Calculated properties

With r²SCAN with HSE06 band edges, we obtain for the C_{O} defect in Ba3As2P4O16 (space group C2/c) (site 8f at 0.16 0.43 0.34) a (−/2−) CTL above the VBM of 4.05 eV and a (−/2−) CTL below the CBM of 2.12 eV. With r2SCAN, we obtain for Zn2Y3Si3 (space group Cmcm) an Im ε_inter at ħω = 3 eV of 12 and an Im ε_inter at ħω = 5 eV of 9.7. Calculations on BaIrGeBi (space group P4/nmm) with r²SCAN+rVV10 yield a Ba 5d PDOS at E_F (states/eV/Ba atom) of 0.35, an Ir 5d PDOS at E_F (states/eV/Ir atom) of 0.15, a Ge 4s PDOS at E_F (states/eV/Ge atom) of 0.004, a Ge 4p PDOS at E_F (states/eV/Ge atom) of 0.16, a Bi 6s PDOS at E_F (states/eV/Bi atom) of 0.029 and a Bi 6p PDOS at E_F (states/eV/Bi atom) of 0.45. Calculations on Ca2Cu9Zn8 (space group R-3m) (spin-orbit: if heavy) with phonons alone in r²SCAN, at 300 K yield a phonon contribution to the electrical resistivity at 300 K of 16.55 μΩ·cm and a r2SCAN electron mean free path at 300 K, including any spin-orbit correction of 8.1 nm. Calculations on the (110) surface of CuZn3O(PO4)2 (space group C2/m) (ending in O over O, from the bulk band edges) with r2SCAN yield a conduction band minimum below the vacuum level of 5.8 eV. Calculations on TlU2Se6 (space group Immm) with HSE06 yield a calculated band gap of 0.0 eV. With r²SCAN+rVV10, we obtain for a bixbyite Gd2O3(110)/cubic Cs2GeF6(110) junction a work of interfacial separation of 0.493 J/m², a shortest interatomic distance across the interface of 2.43 angstrom and a potential step due to the interface dipole of 0.373 eV. Calculations on Zn5MgS4Se2 (space group P3m1) with PBEsol yield a lowest zone-center optical phonon frequency (negative if imaginary) of 31.34 cm⁻¹, a relative permittivity ε_r (electronic contribution, averaged over directions) of 6.112, a direction-averaged lattice contribution to the thermal conductivity at 300 K of 11.95 W m-1 K-1, a κ_lat ⊥ c at 300 K of 14.01 W m-1 K-1, a mean κ_lat of the monoisotopic crystal at T = 300 K of 12.50 W m-1 K-1 and a long-wavelength index of refraction (isotropic average) of 2.472. Calculations on PtCa2Ba (space group Cmcm) with r2SCAN yield an elastic constant C44 of 10.2 GPa, an elastic constant C55 of 17.0 GPa and an elastic constant C66 of 13.9 GPa. With r2SCAN, we obtain for LaPtAlGe2 (space group I4mm) a real part of the dielectric function at 633 nm of -3.0 and an imaginary part of the dielectric function at 633 nm of 23. With r²SCAN+rVV10, we obtain for rock-salt RbBr (space group Fm-3m) a bulk modulus B_0 of 16 GPa. In the lab, it shows a bulk modulus of 16 GPa (4.2 K). Calculations on HgRbF4 (space group C2/c) with r2SCAN yield a calculated band gap of 1.0 eV.